First-principles data

We ran r²SCAN on Mg3Zn3S4Te2 in P3m1 and found that its theoretical band-gap energy is 0.68 eV.

We ran r2SCAN+rVV10 on Cd3SnP2S2 in P-4 and found that its ρ is 4.81 g/cc, its formation energy ΔE_cp relative to the most competing phases is 5 meV/atom and its cohesive energy E_c is 3.06 eV atom⁻¹.

When Sb3AlN3P in P3m1 is calculated with PBEsol, the lowest optical phonon frequency at Γ (imaginary shown as negative) is 49.58 1/cm.

When Mg2CdZnSe4 in I-42m is calculated with r2SCAN+rVV10 and r2SCAN (remark: signs depend on the cell's orientation), the d14 is -7.2 pC/N and the d36 is -7.7 pC/N.

When the (100) facet of Ca3PtZn3 in C2/m (Ca-terminated, with Zn beneath) is calculated with r²SCAN, the E_vac − E_F is 2.89 eV.

When Ca6PdO8 in Fm-3m is calculated with r²SCAN, the band center of the strongest IR absorption is 344 1/cm, the integrated molar absorption coefficient of the strongest IR band is 4596 km/mol, the infrared intensity sum is 9014 km/mol and the highest polar LO phonon frequency is 576 1/cm.

We ran r²SCAN on FePbTeO6 in P-31c and found that its formation energy per atom is -1.33 eV atom⁻¹.

We ran LDA on CuAlBr4 in I-4 (lattice fixed to that of CuAlCl4) and found that its theoretical band-gap energy is 2.61 eV. In experiments on unstrained CuAlBr4 (P-42c), the optical gap is 4.39 eV (powder, diffuse reflectance onset).

We ran PBEsol+DMFT on CaNiN in P4/mmm (ε = +1.6% along [001], all other strain components zero) and found that its largest paramagnetic-state d-shell local moment at long times is 0.197 μ_B, its largest unscreened (instantaneous) d-shell local moment is 1.029 μ_B and its quasiparticle mass renormalization is 1.571.

We ran r²SCAN on Rh6ZnP4 in P-6m2 and found that its 450 nm reflectance is 48 %, its 550 nm reflectance is 46 %, its 633 nm reflectance is 46 % and its 650 nm reflectance is 46 %.

We ran PBEsol on Tl2PdClBr3 in Amm2 and found that its Debye temperature Θ_D from the average sound velocity is 123.1 K.

We ran r2SCAN+rVV10 on C12H17N4O6P in Pmn21 and found that its average C Bader charge is 0.44 e, its average H Bader charge is 0.29 e, its average P Bader charge is 3.66 e, its average O Bader charge is -1.40 e and its average N Bader charge is -1.37 e.